According to r2SCAN, magnesium hafnate in R3c, #161 has a density ρ of 7.33 g/cc, an energy relative to competing phases of 32 meV atom⁻¹ and an E_coh of 6.76 eV atom⁻¹.
At the LDA level, ordered Ge0.75Si0.25 in P3m1, #156 (remark: without LO-TO splitting) shows a highest optical phonon frequency at Γ of 408 1/cm.
According to r²SCAN+D4, alpha-zinc dichloride has a heat of formation of -1.42 eV atom⁻¹. As measured, it has a formation enthalpy of -415.3 kJ/mol, or -1.435 eV/atom (α, 298 K).
According to PBE, delafossite CuRhO2 in R-3m has a lowest zone-centre optic mode frequency (negative when imaginary) of 123.9 1/cm.
According to HSE06, BaPdS2 in Cmcm has a calculated minimum direct band gap of 1.31 eV.
At the PBE+D3(BJ) level, CdBiO2Cl in P21/m, #11 (under uniaxial strain of +1% in the [001] direction, other dimensions fixed) (remark: doubtful) shows a hole effective mass (harmonic mean over directions) of 2.268 m_0.
At the PBE level, LiGeBr3 in R-3, #148 shows a density ρ of 3.75 g/cc, an energy relative to competing phases of 37 meV atom⁻¹ and an E_coh of 2.84 eV atom⁻¹.
According to PET-OMAD-S (machine-learned potential), rhombohedral Bi in R-3m (at 2 GPa) has a G_VRH of 15.75 GPa, a VRH Young's modulus of 42.31 GPa, a single-crystal elastic constant C11 of 73.86 GPa, a single-crystal elastic constant C12 of 31.79 GPa, a single-crystal elastic constant C13 of 37.20 GPa and a single-crystal elastic constant C33 of 50.72 GPa. Experiment gives Bi (R-3m) at ambient pressure a shear modulus of 11.8 GPa (291 K), a Young's modulus of 32 GPa (in tension), a C11 of 63.5 GPa (single crystal, 300 K), a C13 of 24.5 GPa (single crystal, 301 K, adiabatic) and a C33 of 38.1 GPa (single crystal, 300 K). Experiment gives Bi (trigonal, R-3m) at ambient pressure a C12 of 24.9 GPa (single crystal, 298 K, adiabatic).
At the r2SCAN level, NaRh6AlSi3 in P-6m2 shows a bulk modulus K of 188 GPa.
According to HSE06, antifluorite sodium telluride has a calculated minimum direct band gap of 2.88 eV and a density ρ of 2.99 g/cc. In the lab, it shows a density of 2.9 g/cm³.
At the HSEsol level, Li2BaMg2Te4 in C2/m shows a cell volume per atom of 31.3 Å^3/atom.
At the Stillinger-Weber (force field) level, HgZn2SeTe2 in I-4m2, #119 shows a lowest zone-centre optic mode frequency (negative when imaginary) of 58.96 1/cm.